Simulation summary

ZnSe, biaxial ε∥ = +2%, (111) plane / DFT (PBEsol) / lowest optical phonon at the zone centre (negative if imaginary) 197.9 cm⁻¹
tetragonal CsAuBr3 perovskite (space group I4/mmm) / DFT (PBEsol) / lowest optical phonon at the zone centre (negative if imaginary) 33.44 cm⁻¹
trigonal Au2AgIn (space group P3m1) / PET-OMAD-S (machine-learned potential) / lowest optical phonon at the zone centre (negative if imaginary) 51.51 cm⁻¹
Al2PAs (space group R3m) / DFT-LDA / lowest optical phonon at the zone centre (negative if imaginary) 85.92 cm⁻¹ / mean electronic relative permittivity 8.872
trigonal BAl2P3 (space group P3m1) / DFT (PBEsol) / lowest optical phonon at the zone centre (negative if imaginary) 87.81 cm⁻¹ / mean lattice thermal conductivity at 300 K 28.64 W/(m K) / lattice thermal conductivity across the c axis at 300 K 28.96 W/(m K) / lattice thermal conductivity along the c axis at 300 K 28.00 W/(m K) / mean lattice thermal conductivity at 300 K with a single isotope of each element 28.76 W/(m K)
rhombohedral GeTe, biaxial ε∥ = -2%, (0001) plane / DFT (PBE) / lowest optical phonon at the zone centre (negative if imaginary) 107.3 cm⁻¹
orthorhombic WMoCSi (space group Pmm2) / DFT (PBEsol) / lowest optical phonon at the zone centre (negative if imaginary) 121.2 cm⁻¹
nickeline (NiAs), uniaxially strained by +1.5% along [0001] / CHGNet 0.3.0 (machine-learned potential) / lowest optical phonon at the zone centre (negative if imaginary) 60.23 cm⁻¹
ZrVC (space group R3m) / SevenNet-l3i5 (machine-learned potential) / lowest optical phonon at the zone centre (negative if imaginary) 179.4 cm⁻¹
AlNiBN (space group P4/nmm) / r2SCAN meta-GGA / lowest optical phonon at the zone centre (negative if imaginary) -319.4 cm⁻¹
tetragonal ordered Sc0.5In0.5N (space group P4/nmm) / SevenNet-0 (machine-learned potential) / lowest optical phonon at the zone centre (negative if imaginary) 107.0 cm⁻¹
CaZn2P2 (space group P-3m1), -3% uniaxial strain along [0001] / DFT (PBEsol) / lowest optical phonon at the zone centre (negative if imaginary) 93.06 cm⁻¹ / mean lattice thermal conductivity at 300 K 7.750 W/(m K) / lattice thermal conductivity across the c axis at 300 K 8.706 W/(m K) / lattice thermal conductivity along the c axis at 300 K 5.840 W/(m K) / mean lattice thermal conductivity at 300 K with a single isotope of each element 8.026 W/(m K) [experiment: unstrained CaZn2P2 (P-3m1): thermal conductivity = 3.3 W/(m K) (295 K, experimental lattice thermal conductivity)]
CdCl2-type CdBr2 (space group R-3m), +2.4% biaxial strain in the (0001) plane / rev-vdW-DF2 / lowest optical phonon at the zone centre (negative if imaginary) 75.55 cm⁻¹ / mean lattice thermal conductivity at 300 K 1.210 W/(m K) / lattice thermal conductivity across the c axis at 300 K 1.517 W/(m K) / lattice thermal conductivity along the c axis at 300 K 0.598 W/(m K) / mean lattice thermal conductivity at 300 K with a single isotope of each element 1.213 W/(m K)
rock-salt YS (space group Fm-3m), uniaxially strained by +2% along [110], zero transverse strain / r2SCAN meta-GGA / lowest optical phonon at the zone centre (negative if imaginary) 273.5 cm⁻¹ / electron-phonon coupling constant λ 0.846 / electrons' mean free path at 300 K 3.420 nm
monoclinic TaAsP (space group C2/m) / DFT (PBEsol) / lowest optical phonon at the zone centre (negative if imaginary) 131.8 cm⁻¹
cubic Cs2GeF6 (space group Fm-3m) / DFT (PBEsol) / lowest optical phonon at the zone centre (negative if imaginary) 61.03 cm⁻¹
tetragonal W2RuCu (space group I4/mmm) / DFT (PBEsol) / lowest optical phonon at the zone centre (negative if imaginary) 84.05 cm⁻¹ / resistivity from phonons at 300 K (in the basal plane) 36.78 μΩ cm / resistivity from phonons at 300 K (along c) 96.26 μΩ cm / electron-phonon coupling constant λ 1.570 / electrons' mean free path at 300 K 3.352 nm
CaF2-type NiSi2 / r2SCAN meta-GGA / lowest optical phonon at the zone centre (negative if imaginary) 318.3 cm⁻¹ / electron-phonon coupling constant λ 0.269 / electrons' mean free path at 300 K 14.27 nm
trigonal TaNbGe (space group P3m1) / r2SCAN meta-GGA / lowest optical phonon at the zone centre (negative if imaginary) 132.3 cm⁻¹ / resistivity from phonons at 300 K (in the basal plane) 23.84 μΩ cm / resistivity from phonons at 300 K (along c) 27.01 μΩ cm / electron-phonon coupling constant λ 0.449 / electrons' mean free path at 300 K 7.382 nm
VSiC2 (space group R3m) / PET-MAD-S 1.6 (machine-learned potential) / lowest optical phonon at the zone centre (negative if imaginary) 204.3 cm⁻¹
tetragonal Ge3C (space group P-4m2) / GFN1-xTB (tight binding) / lowest optical phonon at the zone centre (negative if imaginary) 78.95 cm⁻¹
hexagonal Sc2In (space group P63/mmc) / r2SCAN meta-GGA / lowest optical phonon at the zone centre (negative if imaginary) 72.24 cm⁻¹ / resistivity from phonons at 300 K (in the basal plane) 96.66 μΩ cm / resistivity from phonons at 300 K (along c) 38.77 μΩ cm / electron-phonon coupling constant λ 0.394 / electrons' mean free path at 300 K 2.677 nm
hexagonal close-packed Y / PW91 / lowest optical phonon at the zone centre (negative if imaginary) 87.00 cm⁻¹
Ti2NBr (space group P-6m2), -1% biaxial strain in the (0001) plane / PET-OMat-S (machine-learned potential) / lowest optical phonon at the zone centre (negative if imaginary) 177.3 cm⁻¹
tetragonal Ti3NbN4 (space group P4/mmm) / DFT (PBEsol) / lowest optical phonon at the zone centre (negative if imaginary) 152.4 cm⁻¹
hexagonal NiAl (space group P-6m2) / DFT (PBE) / lowest optical phonon at the zone centre (negative if imaginary) 214.6 cm⁻¹
tetragonal LaCo2B2 (space group I4/mmm), uniaxially strained by +3% along [001] / CHGNet 0.3.0 (machine-learned potential) / lowest optical phonon at the zone centre (negative if imaginary) 76.47 cm⁻¹
AlB2-type NbB2 (space group P6/mmm), uniaxially strained by +1% along [0001], zero transverse strain / DFT (PBEsol) / lowest optical phonon at the zone centre (negative if imaginary) 426.2 cm⁻¹ / resistivity from phonons at 300 K (in the basal plane) 9.021 μΩ cm / resistivity from phonons at 300 K (along c) 9.129 μΩ cm / electron-phonon coupling constant λ 0.709 / electrons' mean free path at 300 K 7.140 nm [experiment: unstrained NbB2 (AlB2 type, P6/mmm): resistivity = 32 μΩ cm (298 K); unstrained NbB2 (C32, hexagonal, P6/mmm): resistivity = 12 μΩ cm; unstrained NbB2 (P6/mmm): electron–phonon coupling constant = 0.36 (polycrystal, by McMillan's formula, McMillan formula from calorimetric Tc and Debye temperature)]
hexagonal NbP (space group P-6m2) / DFT (PBEsol) / lowest optical phonon at the zone centre (negative if imaginary) 342.8 cm⁻¹ / resistivity from phonons at 300 K (in the basal plane) 32.93 μΩ cm / resistivity from phonons at 300 K (along c) 16.87 μΩ cm / electron-phonon coupling constant λ 0.126 / electrons' mean free path at 300 K 17.71 nm [experiment: NbP (I41md): resistivity = 73 μΩ cm (300 K); NbP (non-centrosymmetric tetragonal, I41md): resistivity = 33 μΩ cm (single crystal, 300 K, electrical transport)]
B3 BeS, uniaxially strained by -3% along [111] / PET-OMAD-S (machine-learned potential) / lowest optical phonon at the zone centre (negative if imaginary) 581.4 cm⁻¹
cubic TiNbMoRu (space group F-43m) / SevenNet-0 (machine-learned potential) / lowest optical phonon at the zone centre (negative if imaginary) 84.35 cm⁻¹
cubic Pt2ReGa (space group Fm-3m) / DFT (PBEsol) / lowest optical phonon at the zone centre (negative if imaginary) 61.17 cm⁻¹